DFT results

C9H7NS (P212121) / r²SCAN+rVV10 / quadrupole coupling size (S) 26.6 MHz / highest NQR line (S) 13.7 MHz
Cd3SnTe4 (I-42m) / LDA / lowest optical phonon at the zone centre (negative if imaginary) 22.46 cm⁻¹
(100)-oriented Rh4Zn3Sb surface (I4/mmm), 4.3 Å slab / HSE06 (remark: doubtful: it includes the strain energy of another functional's geometry) / surface energy 1.67 J/m²
Heusler VNi2Ga / r2SCAN / lattice constant a 5.741 Å / density 8.356 g/cm³ / mean distance to the nearest neighbour 2.486 Å [measured: a = 5.806 Å (diffraction)]
Cu5MnBr12 (C2/m) / r²SCAN+U+rVV10 / volume 25.2 Å³ per atom
Ba2Tb2Cu2Ti2O11 (P4/mmm) / r²SCAN+U / electrons per atom (filled shells, Ba 5p) 5.9 / band centre from the valence band top (filled shells, Ba 5p) -11.22 eV / electrons per atom (filled shells, Tb 5d) 1.2 / band centre from the valence band top (filled shells, Tb 5d) -3.28 eV / electrons per atom (filled shells, Cu 3d) 9.2 / band centre from the valence band top (filled shells, Cu 3d) -3.68 eV
CuPbBi (F-43m) / HSE06 / computed band gap 0.00 eV
(010)-oriented Mn2TiSe4 surface (Cm), 3.5 Å slab / PET-OMat-S (machine-learned potential) / surface energy 0.14 J/m²
Na2TbTmSe4 (P2/m) / r²SCAN+rVV10 / hole mass (along b) 0.52 m_e / hole mass (along a) 0.52 m_e / hole mass (normal to the ab plane) 2.9 m_e
HfNb3C2P2 (P3m1), lattice fixed to that of TiNb3C2P2 / HSE06 / density of states within about 0.2 eV of the Fermi level 0.203 states/eV per atom
Zr5Ni2Au (P-4m2) / GAM / formation energy -0.02 eV per atom
VPd6Cu5 (Cmmm) / r2SCAN / electrons per atom (filled shells, V 3d) 3.7 / band centre from the Fermi level (filled shells, V 3d) -2.41 eV / electrons per atom (filled shells, Pd 4d) 9.4 / band centre from the Fermi level (filled shells, Pd 4d) -3.03 eV / electrons per atom (filled shells, Cu 3d) 9.8 / band centre from the Fermi level (filled shells, Cu 3d) -2.32 eV